- Cr5Mn4 (I4/mmm): r2SCAN plasma frequency 3.80 eV, rms Fermi velocity 3.49 ×10⁵ m/s, resistivity times mean free path 12.2 ×10⁻¹⁶ Ω m², lowest plasma frequency 2.94 eV, highest plasma frequency 4.17 eV, resistivity times mean free path along best axis 10.2 ×10⁻¹⁶ Ω m²
- MgMoTeO<sub>6</sub> (P2<sub>1</sub>2<sub>1</sub>2), Li<sub>Mg</sub>, Δμ at the growth limit of lowest defect ΔH<sub>f</sub>: r2SCAN+rVV10 with HSE06 band edges (remark: further charges may be stable) formation energy with Fermi level in mid gap 0.46 eV
- ordered MgTe<sub>0.5</sub>S<sub>0.5</sub> (P3m1), Te<sub>i</sub>: HSE06 (remark: further charges may be stable) transition level above valence band (+2/0) 0.03 eV, transition level below conduction band (+2/0) 2.37 eV
- Cs2LiScCl6 (R-3m), Mg on Li's site, in the growth that favours it most: r2SCAN+rVV10 with HSE06 band edges (remark: further charges may be stable) formation energy with Fermi level at valence band top (charge +1) -4.28 eV, formation energy with Fermi level at valence band top (charge 0) -0.10 eV
- Mg<sub>17</sub>Mn<sub>3</sub>V<sub>5</sub>O<sub>25</sub> (Cm): r2SCAN+U largest atomic moment 4.17 μB, magnetisation 0.00 T, lead of parallel spins over the best other order -137 meV per magnetic atom
- NaTiSi<sub>2</sub>O<sub>6</sub> (P-1): r2SCAN+U gap slope with pressure -18.7 meV/GPa, theoretical gap slope with log volume 2.17 eV, log moment slope with log volume 0.20, hydrostatic bulk modulus 116 GPa [measured: NaTiSi2O6 (C2/c): bulk modulus = 115.9 GPa (single crystal, high-pressure single-crystal X-ray diffraction)]
- Y<sub>2</sub>Pd<sub>5</sub>Au (Pbam): r2SCAN absorption of a small sphere in water (400 to 700 nm) 9.2 μm²/μm³, absorption of a small sphere in water (700 to 1350 nm) 2.6 μm²/μm³
- Zn<sub>2</sub>NiTeO<sub>6</sub> (C2/c): r2SCAN+U electrons per atom (filled shells, Zn 3d) 9.9, band centre from the valence band top (filled shells, Zn 3d) -5.03 eV, electrons per atom (filled shells, Ni 3d) 8.2, band centre from the valence band top (filled shells, Ni 3d) -2.56 eV, electrons per atom (filled shells, Te 5s) 0.7, band centre from the valence band top (filled shells, Te 5s) -10.39 eV
- C<sub>16</sub>H<sub>19</sub>N<sub>2</sub>Sb (P-1), antimony-121 Mössbauer spectra: r2SCAN+rVV10 isomer shift against InSb (Sb) -1.87 mm/s, quadrupole coupling (Sb) 17.33 mm/s, field gradient Vzz (Sb) -39.5 ×10²¹ V/m², field gradient's asymmetry (Sb) 0.23
- Rb<sub>3</sub>CaNp<sub>2</sub>O<sub>9</sub> (P-3m1): r2SCAN states at Fermi level with spin-orbit coupling 0.74 per eV per atom
- Ti<sub>4</sub>AlC<sub>3</sub> (P6<sub>3</sub>/mmc): r2SCAN product of λ and the phonons' mean square energy in r2SCAN, with any correction for spin-orbit coupling 331 meV², logarithmic mean energy of the phonons that couple in r2SCAN, with any correction for spin-orbit coupling 37.3 meV
- Co<sub>2</sub>Pt<sub>4</sub>AuCu (P4mm): PBEsol (remark: without LO-TO splitting) top optical phonon 264 cm⁻¹
- Y<sub>8</sub>CP<sub>3</sub>Se<sub>3</sub> (R-3m): r2SCAN mean interband ε2 from 800 to 2500 nm 8.1
- CdI2-type MnI<sub>2</sub>, T = 300 K: r2SCAN+U+rVV10 median speed (heat carriers along the worst direction) 1.1 km/s, median lifetime (heat carriers along the worst direction) 24 ps
- La<sub>5</sub>Sn<sub>11</sub> (Immm): r2SCAN states at the Fermi level per eV per atom of its element (La 5d) 0.54, states at the Fermi level per eV per atom of its element (La 4f) 0.081, states at the Fermi level per eV per atom of its element (Sn 5s) 0.035, states at the Fermi level per eV per atom of its element (Sn 5p) 0.35
- CdGa4ON4 (R3m): r2SCAN energy of formation -0.73 eV per atom
- HfTiO4 (P-1), Nb on Hf's site: DD-RSH-CAM emission width at 300 K (hole capture at charge 0) 0.68 eV
- hexagonal Sm<sub>2</sub>O<sub>3</sub> (P-3m1): r2SCAN rms displacement along one axis at 0 K (Sm) 0.031 Å, rms displacement along one axis at 0 K (O) 0.058 Å
- Ca<sub>3</sub>Ni<sub>6</sub>PdB<sub>2</sub> (R-3m): r2SCAN absorption of a small sphere in water (400 to 700 nm) 22 μm²/μm³, absorption of a small sphere in water (700 to 1350 nm) 5.2 μm²/μm³
- antiperovskite Ba<sub>3</sub>SnO, Ba 3d5/2 core electrons: HSE06 (remark: The crystal has few states at the Fermi level, so the lifted electron may raise that level in the supercell, and the energy with it. In r2SCAN such crystals' lines lay up to 0.8 eV above those with the electron taken out) binding energy from the Fermi level 776.33 eV
- LaAcO<sub>2</sub>Te (I4mm): r2SCAN mean phonon frequency (La) 130 cm-1, mean phonon frequency (Ac) 103 cm-1, mean phonon frequency (O) 357 cm-1, mean phonon frequency (Te) 82 cm-1
- ordered YGe<sub>0.125</sub>Si<sub>0.875</sub> (C2): r2SCAN shear modulus 69 GPa, Young's modulus 166 GPa
- m-ZrO<sub>2</sub>, F<sub>i</sub>: PBE0 (remark: the host may rearrange around F_i(0); F_i can rearrange into a lower defect) transition level above valence band (0/-1) 1.68 eV
- MgAg<sub>5</sub>Ga (P4/mmm): r2SCAN mean Bader charge (Mg) 1.56 e, mean Bader charge (Ag) -0.37 e, mean Bader charge (Ga) 0.30 e